First-principles data

Compound	Space group	Case	expt.	Method	Remark	Result
BaAsF<sub>5</sub>	P-1	-	-	r²SCAN	-	√⟨u²⟩ per Cartesian component for Ba at 298 K 0.114 Å; √⟨u²⟩ per Cartesian component for As at 298 K 0.116 Å; √⟨u²⟩ per Cartesian component for F at 298 K 0.152 Å
CoPtF6	R-3	-1.6% biaxial strain in the (10-10) plane	-	r²SCAN+rVV10	-	highest spin magnetic moment among all atomic sites 2.695 Bohr magnetons
ZnSTe (Te fraction 0.75)/CdSSe (Se fraction 0.9375) heterojunction on a (001) GaSb substrate	-	-	-	HSE06 with spin–orbit coupling	-	conduction band offset E<sub>c</sub>(second layer) − E<sub>c</sub>(first layer) -0.954 eV; valence band offset E<sub>v</sub>(first layer) − E<sub>v</sub>(second layer) 0.734 eV; theoretical band gap of the first layer 1.631 eV; theoretical band gap of the second layer 1.412 eV
gadolinium tungsten oxide Gd<sub>2</sub>W<sub>2</sub>O<sub>9</sub>	P-1	-	-	r²SCAN	-	ΔE to next VB (same spin) 0.13 eV
TaP	I41md	-2.4% uniaxial strain along [110], other dimensions held	unstrained TaP (I41md): highest zone-centre phonon 411 cm⁻¹ (single crystal, Raman at room temperature)	PBEsol	without LO-TO splitting	top zone-centre optical mode 420 cm-1
yttrium copper germanide Y<sub>4</sub>CuGe<sub>8</sub>	Pmm2	-	-	r²SCAN	-	reflectance at 450 nm 50 %; reflectance at 550 nm 52 %; reflectance at 633 nm 55 %; reflectance at 650 nm 55 %
AgCd(SO4)2	C2/m	-	-	r²SCAN	-	d<sub>NN</sub>(S–O) 1.46 Å; d<sub>NN</sub>(Ag–O) 2.11 Å; d<sub>NN</sub>(Cd–O) 2.24 Å
yttrium scandium sulfide Y<sub>6</sub>ScS<sub>8</sub>	Fm-3m	-	-	r²SCAN	-	magnetization M 0.00 μB/atom
C24H20Cl2O2	P-1	-	-	r²SCAN+rVV10 shifted to the HSE06 gap	-	refractive index for 589 nm light polarised at an angle of 31° to the b-axis 1.69; index of refraction at 35° to the a-axis for a wavelength of 589 nm 1.90; n(589 nm) at 16° from c 2.03
sodium gadolinium palladium oxide NaGdPdO<sub>3</sub>	C2/m	-	-	r²SCAN	-	energy above the hull (EAH) 57 meV/atom; cohesion energy 5.09 eV/atom; crystal density 6.93 g/cm3
KLi<sub>3</sub>B<sub>4</sub>O<sub>8</sub>	R-3	at T = 600 K	-	r²SCAN	-	cubic anharmonicity of the forces at classical thermal amplitudes as a percentage of the harmonic term 18; percent of heat-carrying phonon scattering due to four-phonon processes 21; coherence contribution to lattice thermal conductivity in percent 51
Tl3InNp2S6	C2/m	-	-	r²SCAN+rVV10	-	electric field gradient V<sub>zz</sub> at In 2.43 ×10²¹ V/m²; magnitude of C<sub>Q</sub>(In) 45.3 MHz; position of the highest-frequency peak in the indium NQR spectrum 7.55 MHz